TiNi2Cu (Pmmn), (001)-oriented surface, nonmagnetic calculation by r2SCAN => workfunction 4.74 eV
KAlPo2 (I4/mcm) by HSE06 => calculated direct band gap 2.02 eV, calculated band gap including spin-orbit coupling 1.25 eV, calculated minimum direct band gap with spin-orbit coupling 1.52 eV
(NH4)2C4N12 (C2/m) by r2SCAN => Eg (r2SCAN, no SOC) 1.82 eV
SrAuScTe3 (P21/m), Sc vacancy, in the growth that favours it most by r²SCAN+rVV10 with HSE06 band edges => formation energy E_f of the defect with charge +1 for a Fermi level at the top of the valence band 2.44 eV, formation energy E_f of the defect with charge 0 for a Fermi level at the top of the valence band 2.12 eV, formation energy E_f of the defect with charge -1 for a Fermi level at the top of the valence band 2.13 eV, formation energy E_f of the defect with charge -2 for a Fermi level at the top of the valence band 2.17 eV, formation energy E_f of the defect with charge -3 for a Fermi level at the top of the valence band 2.27 eV
VFe2Zn (P4/mmm) by r2SCAN => V 3d orbital occupancy per atom 4.0, V 3d-band center vs. EF (occupied states) -2.46 eV, Fe 3d orbital occupancy per atom 6.8, Fe 3d-band center vs. EF (occupied states) -2.71 eV, Zn 3d orbital occupancy per atom 9.9, Zn 3d-band center vs. EF (occupied states) -7.53 eV
Ba2SrNb2O8 (R-3m) by r2SCAN => E_f -3.19 eV/atom
NiInGaF6 (P312), (11-20)-oriented surface, F termination above F, from the bulk band edges by r²SCAN+U => E_vac − E_VBM 6.40 eV
monoclinic InNbO4 by r2SCAN => B0 182 GPa [expt.: bulk modulus 179 GPa (powder, synchrotron X-ray diffraction under pressure)]
CaPdAu6 (P4/mmm) by r2SCAN => average QTAIM charge of Ca 1.41 e, average QTAIM charge of Pd 0.04 e, average QTAIM charge of Au -0.24 e
cubic Ag2O (Pn-3m) by GW (G0W0@HSE06) => calculated direct band gap 1.78 eV, quasiparticle weight at the valence band maximum 0.77, CBM quasiparticle weight Z 0.80 [expt.: band gap 1.46 eV (p-type)]
BaLuAgS3 (Cmcm), -0.5% equibiaxial strain in (001) by PBEsol => hole conductivity effective mass (directional harmonic mean) 0.514 m₀
Li4FeIrO6 (C2) by HSE06 => calculated bandgap 1.49 eV
CdMnPa2O8 (C2) by r2SCAN => electron effective mass mn* (density of states) 6.0 m₀, effective conduction band density of states (300 K) 3.7e+20 per cm³, gap to the next-higher conduction band in the same spin channel 0.29 eV, mh* 4.2 m₀, hole DOS effective mass 8.0 m₀, hole effective density of states (Nv) at 300 K 5.7e+20 per cm³
La2MnIr3As4 (P-4m2) by PBEsol => total magnetic moment per atom 0.32 μB per atom
SrAlB2O6 (R-3), with the lattice vectors of SrInB2O6 by r2SCAN => lowest Γ-point phonon frequency excluding acoustic modes (imaginary reported as negative) -34.77 cm-1
WMoS4 (Amm2), H_i defect by r²SCAN+rVV10 with HSE06 band edges => no. of unpaired electrons for defect charge +1 0.00, no. of unpaired electrons for defect charge 0 1, no. of unpaired electrons for defect charge -1 0.00
RuSiO4 (Cmmm) by WC (remark: doubtful: it includes the strain energy of another functional's geometry) => E_f -1.83 eV/atom
SrCo2Al3 (P6/mmm) by r2SCAN => ρ 4.714 g cm⁻³, mean nearest-neighbour distance 2.594 Å, lattice parameter a 5.580 Å, c 3.741 Å, average Co-site bond length (6 nearest neighbors) 2.469 Å
Sr2NiB10 (Pbam) by r2SCAN => ε2 at 0.5 eV excluding the intraband (Drude) term 4.6, ε2 at 0.75 eV excluding the intraband (Drude) term 2.6, ε2 at 1 eV excluding the intraband (Drude) term 3.7, ε2 at 1.25 eV excluding the intraband (Drude) term 7.3, ε2 at 1.5 eV excluding the intraband (Drude) term 15, ε2 at 2 eV excluding the intraband (Drude) term 18
EuAgSeF (P4/nmm) by HSE06 => calculated bandgap 1.15 eV [expt.: band gap 2.11 eV (powder, diffuse reflectance spectroscopy)]
U2H2Br3Cl (P3m1) by r²SCAN+rVV10 => in-plane (ab) electron effective mass 3.2 m₀
LaCrS3 (Pnma), T = 600 K by r2SCAN => cubic force at classical thermal amplitudes (% of harmonic) 22, percentage contribution of four-phonon processes to the scattering of heat-carrying phonons 9, coherence contribution to lattice thermal conductivity in percent 10
Fe6GaTl (P4/mmm), +1.5% equibiaxial strain in (001) by PBEsol+DMFT => maximum PM-phase persistent d-shell moment 2.196 Bohr magnetons, largest instantaneous d-electron local moment 2.527 Bohr magnetons
La2Au17 (R-3m) by r2SCAN => volume per atom 19.8 A^3/atom